DFT results

HSE06 gives SrPbSnI$_6$ (R3m) a calculated energy band gap of 3.02 eV.
r2SCAN predicts that ScTiNbO$_6$ (P4$_2$) (remark: without LO-TO splitting) has a top zone-centre optical mode of 832 cm^-1.
r2SCAN predicts that Li$_3$VS$_4$ (Pmn2$_1$) has a net magnetic moment μ of 0.00 μB per atom.
PBEsol predicts that ordered Mg$_{0.5}$Zn$_{0.5}$O (P-4m2) (+1.8% shear strain between [110] and [001]) has a wavenumber of the lowest-lying optical phonon at the Brillouin zone centre (negative if imaginary) of 111.0 cm^-1.
r2SCAN predicts that RhIr$_3$B$_4$ (P6$_3$/mmc) has a formation energy from the elements of -0.28 eV per atom.
PBE gives SrFe$_2$P$_4$ (I4/mmm) a formation energy from the elements of -0.66 eV per atom.
As measured, unstrained LaScO3 (Pnma) has a band gap of 6.0 eV (onset of optical conductivity). LDA gives LaScO$_3$ (lanthanum scandate) (P-6m2) (on the lattice of LaLuO3) a calculated energy band gap of 1.39 eV.
r2SCAN+rVV10 gives AlCrSe$_3$ (P-3m1) a formation energy from the elements of -0.88 eV per atom.
r2SCAN+rVV10 predicts that Li$_4$RuH$_6$ (Im-3m) has a mass per unit volume of 2.15 g/cm³, an E$_{hull}$ (compound itself excluded from the hull) of 12 meV per atom and a cohesive energy of 2.95 eV per atom.
r2SCAN gives VB$_3$C (Pmn2$_1$) (no spin) a mean atomic volume of 7.4 Å^3/atom.
r2SCAN+rVV10 predicts that RuPo$_2$ (Pnnm) has a mass per unit volume of 11.22 g/cm³, an E$_{hull}$ (compound itself excluded from the hull) of -45 meV per atom and a cohesive energy of 3.92 eV per atom.
In experiments on Al2Si2O7 (metakaolinite), the density is 2.6 g/cm³ (298 K). r2SCAN gives Al$_2$Si$_2$O$_7$ (C2/m) a mass per unit volume of 3.43 g/cm³, an E$_{hull}$ (compound itself excluded from the hull) of 80 meV per atom and a cohesive energy of 6.39 eV per atom.
Experiment gives Ca2NiWO6 (P21/c) an ordered moment of 1.94 μB (for Ni, at 10 K, by neutron diffraction, on a powder). r2SCAN gives double perovskite Ca$_2$NiWO$_6$ a maximum on-site magnetic moment of 1.64 μ_B, a magnetisation μ$_{0M}$ of 0.00 T and an energy of the lowest non-ferromagnetic order relative to the ferromagnetic state of -20 meV per magnetic atom.
HSE06 predicts that Na2TiN2 (I-42d) has a calculated direct band gap of 3.13 eV, a mass per unit volume of 3.02 g/cm³ and an E$_{hull}$ (compound itself excluded from the hull) of 36 meV per atom.
r2SCAN+U predicts that NiRhF6 (R-3) has a maximum on-site magnetic moment of 1.76 μ_B, a magnetisation μ$_{0M}$ of 0.37 T and an energy of the lowest non-ferromagnetic order relative to the ferromagnetic state of 5 meV per magnetic atom.
PBEsol predicts that HfNiGe (F-43m) has a mean atomic volume of 16.1 Å^3/atom.
r2SCAN+rVV10 predicts that RbBe2F5 (P321) has a formation energy from the elements of -3.46 eV per atom.
r2SCAN gives LiAg$_2$AlF$_6$ (Fm-3m) a modulus of rigidity of 32.4 GPa and a modulus of elasticity of 85 GPa.
HSE06 gives PdBrCl (P2$_1$) a calculated direct band gap of 2.14 eV.
at 2090 nm, r2SCAN carried to HSE06's gap by Miller's rule gives ordered In$_{0.75}$Ga$_{0.25}$P (I-42m) (wavelength: 2090) a maximum phase-matched effective nonlinear coefficient at 2090 nm of 0.00 pm/V, a squared phase-matched non-linear coefficient over refractive index cubed at 2090 nm of 0.00 pm²/V², a Kurtz–Perry effective NLO coefficient d$_{KP}$ at a fundamental wavelength of 2090 nm of 50.99 pm/V and a max. d$_{SHG}$ (all polarizations parallel, λ = 2090 nm) of 69.66 pm/V.
PBEsol predicts that Ruddlesden-Popper Sr2SnO4 (I4/mmm) (-0.5% biaxial strain in the (001) plane) has a m$_e$* of 0.35 m₀.
PET-OMAD-S (machine-learned potential) predicts that hcp ruthenium (at 3 GPa) (remark: without LO-TO splitting) has a top zone-centre optical mode of 261 cm^-1.
rev-vdW-DF2 gives Zr2NBr2 (P-3m1) a mass per unit volume of 6.05 g/cm³, an E$_{hull}$ (compound itself excluded from the hull) of 4 meV per atom and a DOS at the Fermi level of 0.28 per eV per atom.
HSE06 gives LaLu(BO$_3$)$_2$ (R-3) a calculated energy band gap of 6.74 eV.